Within HSE06, electrons trapped by the film itself in a-AlHfO (atomic ratio Al:Hf:O = 25:12.5:62.5) (mean of the individual site values) (remark: this method missed its lab check; a learned potential made the glass; only 2 of 6 sites gave a value) is found to have a vertical CTL (-1 → -2) vs. VBM of 6.26 eV and an energy separation from the vertical -1 → -2 level up to the conduction band edge of -0.74 eV.

CTiV (space group I-42d) was studied in phonons alone in r2SCAN, at 300 K, where its electron mean free path λ (300 K) equals 4.3 nm and its intrinsic (phonon-limited) resistivity ρ at room temperature equals 44.25 μΩ-cm.

LiSrInF6 (space group P312) was studied in r²SCAN, where its EFG tensor eigenvalue V$_{zz}$ for F equals 6.66 ×10²¹ V/m² and its asymmetry parameter η of the F EFG tensor equals 0.35.

C$_{2}$H$_{5}$O$_{3}$Re (space group P2$_{1}$/c) (P = 1.5 GPa) was studied in HSE06+D3, where its V/N equals 10.2 Å³/atom. In the lab, C2H5O3Re (P21/c) at ambient pressure shows a volume of 11.16 Å³/atom (150 K, diffraction).

Within r²SCAN, Lu$_{2}$O$_{6}$W (space group P2$_{1}$2$_{1}$2$_{1}$) is found to have an elastic stiffness C11 of 269 GPa, an elastic stiffness C12 of 114 GPa, an elastic stiffness C13 of 113 GPa, an elastic stiffness C22 of 262 GPa, an elastic stiffness C23 of 103 GPa and an elastic stiffness C33 of 243 GPa.

IrNTi$_{3}$ (space group Cmcm) was studied in r²SCAN, where its elastic stiffness C11 equals 413 GPa, its elastic stiffness C12 equals 141 GPa, its elastic stiffness C13 equals 103 GPa, its elastic stiffness C22 equals 336 GPa, its elastic stiffness C23 equals 169 GPa and its elastic stiffness C33 equals 379 GPa.

Within r²SCAN, HfSn$_{4}$Zr (space group Amm2) is found to have a resistivity–mean free path product along the worst axis of 52.0 ×10⁻¹⁶ Ω m².

FeGe$_{2}$ (space group P4/mmm) (spins antiparallel between neighbouring (100) planes) was studied in AM05, where its magnetization M equals 0.00 μ_B/atom.

Within r²SCAN, defect pyrochlore AgO$_{3}$Sb (remark: has imaginary modes) is found to have a clamped-ion dielectric permittivity ε(∞) of 4.25, a n of 2.06, a n$_{max}$ − n$_{min}$ of 0.000, a normal-incidence reflectance below the band gap of 0.120, an electronic polarisability of 8.44 Å³ per formula unit and a highest polar longitudinal optical phonon frequency of 776 cm^-1.

Within r²SCAN, Sr3SbO6 (space group R-3) is found to have a NN Sb–O separation of 2.00 Å and a NN Sr–O separation of 2.45 Å.

Within r²SCAN, the (11-20) facet of BaGe$_{7}$P$_{12}$ (space group R-3) (outermost layer a half-occupied layer of BaGe, subsurface P, from the bulk band edges) is found to have a surface ionization potential (IP) of 4.61 eV.

Electron carriers in MoSe$_{4}$W (space group P-6m2) was studied in HSE06 with spin–orbit coupling, where its (S²σ/τ)_max at room temperature subject to abs(S) ≥ 100 μV/K equals 16 ×10¹⁰ W/(m K² s).

Within DD-RSH-CAM, S on O's site in cotunnite HfO2 (space group Pnma) (site 4c at 0.48 0.25 0.84) (remark: further charges may be stable) is found to have a (2+/4+) level relative to the valence band maximum of 1.86 eV, a (2+/4+) level's depth below the conduction band minimum of 3.80 eV, a (0/2+) level relative to the valence band maximum of 2.11 eV and a (0/2+) level's depth below the conduction band minimum of 3.56 eV.

Within BEEF-vdW, C$_{10}$H$_{9}$NO$_{2}$ (space group P2$_{1}$) (P = 4 GPa) is found to have a V/N of 8.5 Å³/atom. When C10H9NO2 (P21) at ambient pressure is measured, the volume is 9.85 Å³/atom (294 K, diffraction).

Within r²SCAN, anti-CdI2-type OTi$_{2}$ (for T = 600 K) is found to have a phonon frequency at which cumulative κ$_{lat}$ reaches 50% of the total of 166 cm^-1 and a phonon frequency at which cumulative κ$_{lat}$ reaches 90% of the total of 303 cm^-1.

FeNi$_{7}$ (space group Fm-3m) was studied in PBEsol, where its electronic mean free path λ at room temperature weighted by contribution to the current equals 66 nm and its net majority-spin polarisation of the electric current equals 87 %.

Within r2SCAN+rVV10, BaF$_{2}$ (110)/GaS (0001) is found to have an interface separation energy of 0.216 J/m², a closest atomic contact across the interface of 3.35 Å and an interface dipole barrier of -0.136 eV.

Within DD-r2SCANH, MgS$_{4}$Se$_{2}$Zn$_{5}$ (space group P3m1) is found to have a computed band gap E$_{g}$ of 3.17 eV.

Within r²SCAN, AgBa$_{3}$O$_{9}$Ta$_{2}$ (space group C2/m) is found to have a Néel temperature T$_{N}$ of 18 K, a T$_{ord}$ (mean field) of 26 K, a paramagnetic Curie–Weiss temperature of -35 K and an energy width of the spin-wave spectrum of 16 meV.

PtS$_{4}$U$_{2}$ (space group Fdd2) was studied in r²SCAN, where its VBM offset between the two spin channels equals 0.56 eV and its energy separation between the spin-up and spin-down conduction band minima equals 0.85 eV.

Within HSE06, vanadium at the In position in InS$_{3}$Sb (space group Pnma) is found to have a (+/2+) level relative to the valence band maximum of 0.08 eV, a (+/2+) level's depth below the conduction band minimum of 2.07 eV, a (0/+) level relative to the valence band maximum of 0.36 eV, a (0/+) level's depth below the conduction band minimum of 1.79 eV, a (-/0) level relative to the valence band maximum of 1.53 eV and a (-/0) level's depth below the conduction band minimum of 0.61 eV.

Within HSE06, C at the Si position in β-N$_{4}$Si$_{3}$ (remark: shallow levels aren't counted) is found to have a highest stable charge state q$_{max}$ of 1 e.

Within OFR2, CaFeNiSi2 (space group C2) (remark: doubtful: it includes the strain energy of another functional's geometry) is found to have a formation energy of -0.55 eV per atom.

Fr$_{2}$SiTe$_{4}$ (space group C2/m) was studied in r2SCAN+rVV10, where its computed band gap E$_{g}$ equals 1.53 eV.

Within r2SCAN+rVV10, B$_{12}$H$_{18}$N$_{2}$Na$_{2}$ (space group P-3m1) is found to have a hole effective mass in the ab plane of 6.0 m_e and a hole eff. mass (c direction) of 4.2 m_e.

RhV$_{7}$ (space group I4/mmm) was studied in MACE-MPA-0 (machine-learned potential), where its G$_{VRH}$ equals 58.74 GPa, its E$_{Hill}$ equals 160.9 GPa, its elastic stiffness c11 equals 275.6 GPa, its elastic stiffness c12 equals 189.8 GPa, its elastic stiffness c13 equals 154.2 GPa and its elastic stiffness c33 equals 310.6 GPa.

Pt$_{6}$Si$_{5}$ (001)/cubic GaN (110) was studied in r2SCAN+rVV10 (remark: this method failed a lab check: work of separation), where its interface separation energy equals 2.49 J/m².

Within PBEsol, Cd4SSeTe2 (space group R3m) is found to have a G$_{VRH}$ of 14.57 GPa, an E$_{Hill}$ of 39.60 GPa, an elastic stiffness c11 of 69.98 GPa, an elastic stiffness c12 of 36.57 GPa, an elastic stiffness c13 of 33.12 GPa and an elastic stiffness c33 of 76.73 GPa.

Within HSE06, Cu$_{2}$MnS$_{2}$SnTe$_{2}$ (space group C2) is found to have a computed minimum vertical gap between the valence and conduction bands of 0.97 eV and a computed E$_{g}$ (with SOC) of 0.94 eV.

CaF$_{5}$V (space group P2$_{1}$/c) was studied in r2SCAN+U, where its formation energy equals -3.65 eV per atom.

Within r²SCAN, Hg$_{3}$Th (space group P6$_{3}$/mmc) is found to have an optical absorption per unit volume of a small spherical particle in water between 400 and 700 nm of 24 μm²/μm³ and an optical absorption per unit volume of a small spherical particle in water between 700 and 1350 nm of 3.5 μm²/μm³.

Within r2SCAN+rVV10, 1T'-MoTe$_{2}$ (001)/Ca$_{3}$BiN (110) is found to have a closest atomic contact across the interface of 3.02 Å and an interface dipole barrier of 2.42 eV.